Simulation summary

At the rVV10 level, D0a NbNi₃ shows an average volume per atom of 12.6 Å³ per atom. When it is measured, the volume is 12.44 Å³/atom (diffraction).
At the r2SCAN level, trigonal Cs₃AgCr₂O₈ (P-3m1) shows an average volume per atom of 18.9 Å³ per atom.
At the r2SCAN level, β-Mg₃As₂ (P-3m1) shows an average volume per atom of 21.2 Å³ per atom. In experiments on Mg3As2 (Pn-3m), the volume is 22.70 Å³/atom (diffraction).
At the PBEsol level, trigonal Co₂Pt₇ (P-31m) shows an average volume per atom of 14.2 Å³ per atom.
At the r2SCAN level, cubic Cu₃PTe₄ (P-43m) shows an average volume per atom of 25.7 Å³ per atom.
According to WC, tetragonal K₂CdCl₂Br₂ (I4/mmm) has an average volume per atom of 31.7 Å³ per atom.
According to r2SCAN+U+rVV10, nissonite (Cu₂Mg₂(PO₄)₂(OH)₂·5H₂O) has an average volume per atom of 8.7 Å³ per atom. As measured, Cu2Mg2(PO4)2(OH)2·5H2O (C2/c) has a volume of 8.86 Å³/atom (diffraction).
At the r2SCAN+U level, CoFe2ScIn2AlO10 (R3m) shows an average volume per atom of 11.4 Å³ per atom.